Computed values

Formula; Symmetry; System; experiment; Method; Remark; Result
amorphous Cu-Zr-Ni-B (29 at.% Zr, 16 at.% Ni and 11 at.% B, balance Cu); -; -; -; r2SCAN; "a learned potential made the glass; this method failed its lab check"; κ_tot at 600 K 8.99 W/m-K
Sn2BaF10; C2/c; -; -; r2SCAN; -; "electron occupation of the 2p subshell per fluorine atom 5.6; barycentre of the filled part of the F 2p band referenced to the valence band edge Ev -1.32 eV"
Cu3Pt4W; I4/mmm; (100)-oriented surface, 9.7-Å-thick slab; -; LDA; -; electron work function 5.2 eV
R-3m Sb2Te3(0001) covered by P-3m1 Ag2BaS2(0001); -; -; -; r2SCAN+rVV10; -; "W_sep 0.553 J m⁻²; minimum interfacial distance 2.83 Å; interface dipole potential step ΔV 0.418 eV"
alpha-cadmium diphosphide; -; -; a = 9.9, b = 5.408, c = 5.171 Å (diffraction, on the paper's own axes); r2SCAN; doubtful: two programs disagree under PBEsol; "lattice parameter a 9.935 Å; avg. NN distance at the Cd site (4 neighbors) 2.589 Å"
Sr6Y2Ga4O15; C2; electrons; -; HSE06 + SOC; -; "absolute Seebeck coefficient S(T = 900 K) at doping level N = 1e+18 cm⁻³ -522 μV/K; absolute Seebeck coefficient S(T = 900 K) at doping level N = 1e+19 cm⁻³ -326 μV/K; absolute Seebeck coefficient S(T = 900 K) at doping level N = 1e+20 cm⁻³ -147 μV/K"
Ga5Ac3PbO14; P321; at 600 kelvin; -; r2SCAN; -; "single-grain lattice thermal conductivity κl (a axis, 100 nm grain) 0.92 W/m-K; single-grain lattice thermal conductivity κl (b axis, 100 nm grain) 0.92 W/m-K; c-axis κph within one 100 nm crystallite 1.1 W/m-K"
RuSnLi4O6; C2; -; -; HSE06; -; calculated bandgap energy 2.0 eV
Sr3Ag4In2; C2/m; -; -; r2SCAN; -; "⟨q_Bader⟩(Sr) 1.37 e; ⟨q_Bader⟩(Ag) -0.84 e; ⟨q_Bader⟩(In) -0.37 e"
Mg2GeSe4; I-42m; -; -; r2SCAN+rVV10; -; "basal-plane hole effective mass 1.1 m_0; hole effective mass along [001] 0.40 m_0"
RuNd3O7; Amm2; -; -; r2SCAN; -; "mean Bader atomic volume of neodymium 16.3 Å3; mean Bader atomic volume of ruthenium 9.9 Å3; mean Bader atomic volume of oxygen 13.6 Å3"
Pt5PdTe12; C2/m; -; -; rev-vdW-DF2; -; ΔHf -0.3 eV atom⁻¹
VCrCa2O7; Cm; (20-1)-oriented surface, 2 O termination above O, from the bulk band edges; -; r2SCAN+U; -; surface EA 4.9 eV
tetragonal barium metatitanate; -; molybdenum-for-titanium substitution (MoTi); -; r2SCAN with HSE06 band edges; "further charges may be stable; By its imaginary polar vibration the perfect crystal would distort at 0 K, and these numbers are for the undistorted form"; "ZPL (h⁺ capture at q = +1) 2.47 eV; Franck–Condon shift for hole capture at charge +1 0.87 eV; average phonon energy ⟨ħω⟩ for hole trapping at a defect of charge +1 76 meV; lower limit of the Huang-Rhys parameter for hole capture at q = +1 11.4; classical hole capture barrier (q = +1) 0.73 eV; emission peak energy for radiative hole capture in charge state +1 1.59 eV"
Tl3PaU3S8; R-3m; -; -; r2SCAN+rVV10; -; "me* in the ab plane 0.39 m_0; me* along c 3.2 m_0"
strontium sulphoaluminate; I-43m; -; -; r2SCAN; -; "B/G 2.04; longitudinal sound velocity 6.97 km/s; transverse elastic wave velocity vt 3.80 km/s; average sound velocity 4.23 km/s; θD 502 K; minimum phonon thermal conductivity 1.3 W/m-K"
PtMgTeO6; P-31c; -; -; r2SCAN; -; "electron occupation of the 5d subshell per platinum atom 7.6; barycentre of the filled part of the Pt 5d band referenced to the valence band edge Ev -3.69 eV; electron occupation of the 5s subshell per tellurium atom 0.8; barycentre of the filled part of the Te 5s band referenced to the valence band edge Ev -10.11 eV; electron occupation of the 5p subshell per tellurium atom 1.2; barycentre of the filled part of the Te 5p band referenced to the valence band edge Ev -6.28 eV"
Cs3NaS; Pm-3m; -; -; PET-MAD-S 1.6 (machine-learned potential); -; min. optical phonon freq. at Γ (imag. as negative) 16.30 cm-1
amorphous Hf-Lu-La-Si-O (cation ratio Hf:Lu:La:Si = 50:30:12:8); -; -; -; r2SCAN+rVV10; "a learned potential made the glass; this method failed its lab check; its conductivities tend to be low"; "harmonic Allen-Feldman heat conductivity at 300 K 0.748 W/m-K; Dth at 300 K 0.312 mm²/s"
Co2FeSc; R-3m; -; -; r2SCAN; -; "shortest Fe–Co distance 2.40 Å; shortest Sc–Co distance 2.82 Å; shortest Sc–Fe distance 2.85 Å"
V3KF9; Amm2; -; -; HSE06; -; calculated single-spin-channel band gap 8.51 eV
As2Se3; C2/m; holes; -; HSE06 + SOC; -; "maximum PF/τ at 300 K 25 ×10¹⁰ W/(m K² s); maximum PF/τ at 600 K 42 ×10¹⁰ W/(m K² s); maximum PF/τ at 900 K 51 ×10¹⁰ W/(m K² s)"
hafnium zirconate; Pc; oxygen interstitial (O_i), atomically ordered alloy; -; r2SCAN; the host may rearrange around O_i(+2); metastable (2+/1+) thermodynamic transition level above the valence band edge 0.10 eV
GaAgMgCa; F-43m; -; -; r2SCAN; -; "intraband plasma frequency 5.86 eV; Fermi velocity vF (rms) 7.57 ×10⁵ m/s; resistivity–mean free path product (ρλ) 11.8 ×10⁻¹⁶ Ω m²"
ScYRb2Se4; P2/m; hafnium-for-scandium substitution (HfSc), 1 out of 4; -; LDA; doubtful; "total spin moment ms of the cell 0.000 μ_B; largest single-site spin moment (m_max) 0.000 μ_B"
TaHfN; P4/nmm; (100)-oriented surface, a half-occupied layer of TaHfN termination above TaHfN; -; r2SCAN; -; electron work function 3.2 eV
Ni5Cr; Cmmm; -; -; r2SCAN + SOC; -; spin magnetization 0.91 T
Y3Ge6N11; P4bm; -; -; r2SCAN; -; r²SCAN energy gap without spin-orbit interaction 3.24 eV
CuLa3GeSe7; P63; copper vacancy (VCu); -; r2SCAN+rVV10 with HSE06 band edges; further charges may be stable; "(0/1-) thermodynamic transition level above the valence band edge 0.21 eV; (0/1-) thermodynamic transition level below the conduction band edge 1.94 eV"
Zn(NO3)2; Pa-3; -; -; r2SCAN; -; "root-mean-square displacement of Zn along one axis at 298 K 0.119 Å; root-mean-square displacement of N along one axis at 298 K 0.110 Å; root-mean-square displacement of O along one axis at 298 K 0.136 Å"
CdRb2SiTe4; I-42m; -; -; r2SCAN+rVV10; -; "principal component of the electric field gradient at the silicon site -0.40 ×10²¹ V/m²; Si-site field-gradient asymmetry parameter 0.00; principal component of the electric field gradient at the tellurium site 45.5 ×10²¹ V/m²; Te-site field-gradient asymmetry parameter 0.64"
Co2GeTe5; Pnma; -; -; r2SCAN+rVV10; -; net magnetization 0.0 μB/atom